Calculated properties

tetragonal KLiTe [P4/nmm], pressure: 4 GPa by PBEsol -> volume 25.2 Å³ per atom [lab value: KLiTe (P4/nmm) at ambient pressure: volume 30.12 Å³/atom (diffraction)]
cubic Ac$_{2}$CoInO$_{6}$ [Fm$\bar{3}$m], NM calculation by r2SCAN+U -> volume 12.8 Å³ per atom
orthorhombic PaIr [Cmcm] by r2SCAN -> volume 21.6 Å³ per atom
SnSi3O8 [Immm] by PBEsol -> volume 8.9 Å³ per atom
tetragonal LiMgSn$_{4}$ [P4/mmm] by PBE -> volume 24.4 Å³ per atom
monoclinic ordered Hf$_{0.5}$Ti$_{0.5}$RuO$_{4}$ [P2/m] by PBE -> volume 11.3 Å³ per atom
SBr2 [P31] by r2SCAN+D4 -> volume 32.3 Å³ per atom
α-Hf by CHGNet 0.3.0 (machine-learned potential) -> volume 22.4 Å³ per atom [lab value: volume 22.35 Å³/atom (diffraction)]